[DFT-r2SCAN] Ti3Si2 (P4/mbm): pressure dependence ∂ν_i/∂P of the highest-frequency vibration = 5.6 cm-1/GPa, mode Grüneisen parameter γ of the highest optical phonon = 1.82, minimum of −∂ln ω_i/∂ln V over modes with ω_i ≥ 50 cm-1 = 0.82, volumetric elastic modulus = 149 GPa
[DFT-r2SCAN] TaVO5 (#62): pressure dependence ∂ν_i/∂P of the highest-frequency vibration = 9.3 cm-1/GPa, mode Grüneisen parameter γ of the highest optical phonon = 1.08, volumetric elastic modulus = 124 GPa
[DFT-r2SCAN] half-Heusler YPdSb (#216): pressure dependence ∂ν_i/∂P of the highest-frequency vibration = 3.5 cm-1/GPa, mode Grüneisen parameter γ of the highest optical phonon = 1.94, minimum of −∂ln ω_i/∂ln V over modes with ω_i ≥ 50 cm-1 = 1.94, volumetric elastic modulus = 96 GPa
[DFT-r2SCAN] Zr3ON (#148): pressure dependence ∂ν_i/∂P of the highest-frequency vibration = 4.1 cm-1/GPa, mode Grüneisen parameter γ of the highest optical phonon = 1.52, minimum of −∂ln ω_i/∂ln V over modes with ω_i ≥ 50 cm-1 = 1.1, volumetric elastic modulus = 194 GPa
[r2SCAN+rVV10] α-tin monoxide: pressure dependence ∂ν_i/∂P of the highest-frequency vibration = 9.5 cm-1/GPa, mode Grüneisen parameter γ of the highest optical phonon = 0.66, minimum of −∂ln ω_i/∂ln V over modes with ω_i ≥ 50 cm-1 = -0.23, volumetric elastic modulus = 33 GPa [measured: bulk modulus = 35 GPa (powder, energy-dispersive X-ray diffraction under pressure)]
[DFT-r2SCAN] Ta5S8 (#194): pressure dependence ∂ν_i/∂P of the highest-frequency vibration = 6.0 cm-1/GPa, mode Grüneisen parameter γ of the highest optical phonon = 1.48, volumetric elastic modulus = 101 GPa
[DFT-r2SCAN] Zr2TaC2 (C2/c): pressure dependence ∂ν_i/∂P of the highest-frequency vibration = 4.2 cm-1/GPa, mode Grüneisen parameter γ of the highest optical phonon = 1.20, minimum of −∂ln ω_i/∂ln V over modes with ω_i ≥ 50 cm-1 = 0.4, volumetric elastic modulus = 188 GPa
[DFT-r2SCAN] ordered Cd0.2Zn0.8O (#119): pressure dependence ∂ν_i/∂P of the highest-frequency vibration = 5.0 cm-1/GPa, mode Grüneisen parameter γ of the highest optical phonon = 1.30, minimum of −∂ln ω_i/∂ln V over modes with ω_i ≥ 50 cm-1 = -3.4, volumetric elastic modulus = 140 GPa
[DFT-r2SCAN] TiSn3O8 (#71): pressure dependence ∂ν_i/∂P of the highest-frequency vibration = 6.0 cm-1/GPa, mode Grüneisen parameter γ of the highest optical phonon = 1.63, minimum of −∂ln ω_i/∂ln V over modes with ω_i ≥ 50 cm-1 = -5.7, volumetric elastic modulus = 210 GPa
[DFT-r2SCAN] YNiSn (Pnma): pressure dependence ∂ν_i/∂P of the highest-frequency vibration = 4.0 cm-1/GPa, mode Grüneisen parameter γ of the highest optical phonon = 1.79, minimum of −∂ln ω_i/∂ln V over modes with ω_i ≥ 50 cm-1 = 0.7, volumetric elastic modulus = 96 GPa
[DFT-r2SCAN] ZrRh3B (#221): pressure dependence ∂ν_i/∂P of the highest-frequency vibration = 5.1 cm-1/GPa, mode Grüneisen parameter γ of the highest optical phonon = 2.17, minimum of −∂ln ω_i/∂ln V over modes with ω_i ≥ 50 cm-1 = 2.17, volumetric elastic modulus = 235 GPa